Task: estimate the HSE (25% exact exchange in Si, 33% in Ge) defect energies in mass action result for Ga-doped Ge (10^20.11 cm⁻³) grown at 600 °C (remark: an upper limit).
Answer: log10(compensating charge concentration [cm^-3]) 12

Task: estimate the PW91+SOC result for trigonal ordered Sc0.5In0.5N in P3m1.
Answer: calculated direct band gap 1.503 eV

Task: estimate the r2SCAN+rVV10 result for tetragonal ferric niobate in I41md.
Answer: largest local moment 3.86 Bohr magnetons, spontaneous magnetization 0.00 T and E(lowest non-FM order) − E(FM) -129 meV per magnetic atom

Q: What does PBEsol give for tetragonal TaRhW2 in P4/mmm?
A: The in-plane ρ_0 × λ (⊥ c) is 6.296 10⁻¹⁶ Ω m² and the ρλ figure of merit for c-axis transport is 6.873 10⁻¹⁶ Ω m².

Q: What does PBEsol give for cubic dimagnesium germanide (pressurized to 4.5 GPa)?
A: The average volume per atom is 19.9 Å³/atom.

Q: What does PET-MAD-S 1.6 (machine-learned potential) give for Sn incorporated on the Al sublattice (Sn_Al) (next to 3 Al, 3 Cu, 3 Ni and 1 Pt) in rhombohedral PtNiCuAl3 in R3m (substitution level 1/12)?
A: The ΔE_sub is 0.35 eV.

Task: estimate the PBEsol result for cubic YCu in Pm-3m.
Answer: density 6.303 g/cm3, nearest-neighbor distance averaged over all atoms 2.966 Å, lattice constant a 3.425 Å and mean Y-site bond distance (CN = 8) 2.966 Å
When YCu (Pm-3m) is measured, a = 3.477 Å (CsCl type).

Q: What does r2SCAN give for orthorhombic Ra3Ga2N4 in Pnna?
A: The total magnetic moment per atom is 0.00 μ_B/atom.

Q: What does PBEsol give for trigonal Au4Ag5Sb3 in P3m1?
A: The density is 12.33 g/cm3, the nearest-neighbor distance averaged over all atoms is 2.840 Å, the lattice constant a is 4.713 Å, the cell parameter along the c axis is 11.85 Å and the avg. 1NN shell distance (Sb site) is 3.085 Å.

Task: estimate the HSE06 result for orthorhombic Cs2AgNbSe4 in Fddd.
Answer: calculated VBM–CBM gap 2.24 eV

Q: What does PBEsol give for BeTe in F-43m (at 4 GPa)?
A: The average volume per atom is 20.8 Å³/atom.

Q: What does WC give for cubic barium difluoride ((111)-plane biaxial strain: -2%)?
A: The average volume per atom is 19.2 Å³/atom.
Experimentally, unstrained BaF2 (Fm-3m) has a volume of 19.86 Å³/atom (diffraction).